First-principles data

monoclinic TiCrF5 (space group C2/m)
functional: r2SCAN+U
volume: 14.4 Å³ per atom

tetragonal ZnCa2SbN (space group P4/mmm)
functional: r2SCAN
volume: 20.0 Å³ per atom

monoclinic AuAgSb2Te2 (space group Cc)
functional: r2SCAN+rVV10
volume: 27.7 Å³ per atom

Y2Fe2Ni15 (space group R-3m)
functional: r2SCAN
volume: 12.4 Å³ per atom

monoclinic Nb2TiSrO8 (space group C2/m)
functional: SevenNet-0 (machine-learned potential)
volume: 16.5 Å³ per atom

PdTeS (space group P212121)
functional: PBEsol
volume: 21.9 Å³ per atom

tetragonal Tl2CuAgTe4 (space group I-4)
functional: r2SCAN
volume: 33.3 Å³ per atom

monoclinic C5H14ClN3 (space group P2_1/c), at 2 GPa
functional: rVV10
volume: 7.7 Å³ per atom
experiment: C5H14ClN3 (P21/c) at ambient pressure: volume 8.96 Å³/atom (143 K, diffraction)

tetragonal Al3CuZr12 (space group P4/mmm)
functional: r2SCAN
volume: 20.7 Å³ per atom

orthorhombic Cu2TlCsSe2 (space group Cmcm)
functional: r2SCAN+rVV10
volume: 28.6 Å³ per atom

orthorhombic MgCaGe3 (space group Pmn2_1)
functional: PBEsol
volume: 24.3 Å³ per atom

trigonal HgLiNaF6 (space group P312)
functional: LDA
volume: 12.2 Å³ per atom

rhombohedral Y5As (space group R-3m)
functional: r2SCAN+D3(BJ)-ATM
volume: 31.5 Å³ per atom

weberite InNiNa2F7
functional: r2SCAN+U
volume: 12.7 Å³ per atom

orthorhombic In4AuPd5 (space group Immm)
functional: MACE-MPA-0 (machine-learned potential)
volume: 19.7 Å³ per atom

rhombohedral CsPbBr3 (cesium lead tribromide) (space group R-3c)
functional: HSE06
volume: 41.5 Å³ per atom
experiment: CsPbBr3 (Pnma): volume 39.83 Å³/atom (diffraction)

Zn3Al (space group P-6m2)
functional: PBEsol
volume: 14.9 Å³ per atom

triclinic C17H18N2O3 (space group P-1)
functional: r2SCAN+rVV10
volume: 8.7 Å³ per atom

tetragonal ordered Ba0.5Sr0.5AgTeF (space group P4mm)
functional: r2SCAN-L
volume: 24.0 Å³ per atom

monoclinic SnCaKRbO4 (space group P2/m), -1.5% biaxial strain in the (001) plane
functional: PET-OMat-S (machine-learned potential)
volume: 15.6 Å³ per atom

tetragonal Ni2InSi2 (space group I4/mmm)
functional: PBEsol
volume: 14.5 Å³ per atom

CoNiAs (space group Pnma)
functional: PBEsol
volume: 11.8 Å³ per atom

tetragonal NiAc2O4 (space group I4/mmm)
functional: r2SCAN+U
volume: 14.6 Å³ per atom

cubic TaBiSr2O6 (space group Fm-3m)
functional: r2SCAN
volume: 15.4 Å³ per atom

Sr2Ti2O5 (space group Imma)
functional: r2SCAN
volume: 13.5 Å³ per atom

rhombohedral ordered Zr0.5Ti0.5N (space group R-3m)
functional: r2SCAN+rVV10
volume: 10.7 Å³ per atom

tetragonal Pb4AgO4Cl (space group P4/n)
functional: r2SCAN+rVV10
volume: 20.8 Å³ per atom
experiment: volume 21.02 Å³/atom (diffraction)

monoclinic Zn3Cu2S4 (space group Cm)
functional: r2SCAN+rVV10
volume: 18.3 Å³ per atom

rhombohedral AcMgGeBr (space group R-3m), at 1 GPa
functional: r2SCAN+D3(BJ)
volume: 29.7 Å³ per atom

monoclinic C4H8CdO6 (space group P2_1/c)
functional: r2SCAN+rVV10
volume: 8.8 Å³ per atom
experiment: volume 9.97 Å³/atom (293 K, diffraction)

monoclinic TiGeO4 (space group P2/c)
functional: r2SCAN
volume: 9.7 Å³ per atom

trigonal Zn3Hg3Se5Te (space group P3m1)
functional: PBEsol
volume: 26.6 Å³ per atom